Computed values

Calculations on ZrS<sub>2</sub> (zirconium disulfide) (space group R-3m, no. 166) with vdW-DF2 yield an atomic volume of 25.3 Å^3/atom.
Calculations on Mg6In2C (space group P4/mmm) with DFT-PBEsol yield an atomic volume of 19.7 Å^3/atom.
With DFT-r2SCAN, we obtain for Ba<sub>2</sub>AgO<sub>4</sub> (space group I4/mmm, no. 139) an atomic volume of 16.1 Å^3/atom.
Calculations on La<sub>4</sub>N<sub>3</sub>H (space group Cmmm, no. 65) with DFT-r2SCAN yield an atomic volume of 18.4 Å^3/atom.
Calculations on BaPt<sub>2</sub>In<sub>2</sub> (space group I4/mmm, no. 139) with DFT-r2SCAN yield an atomic volume of 24.3 Å^3/atom.
With r2SCAN+rVV10, we obtain for Ba<sub>2</sub>AgSb (space group Fm-3m, no. 225) an atomic volume of 35.2 Å^3/atom.
Calculations on AlNbO<sub>4</sub> (aluminum niobate) (space group I-4m2, no. 119) (+1% biaxial strain parallel to (001)) with DFT-r2SCAN yield an atomic volume of 11.5 Å^3/atom.
Experimentally, ZnGeAs2 (I-42d) at ambient pressure has a volume of 22.40 Å³/atom (diffraction). With DFT (LDA), we obtain for chalcopyrite zinc germanium arsenide (P = 2 GPa) an atomic volume of 21.2 Å^3/atom.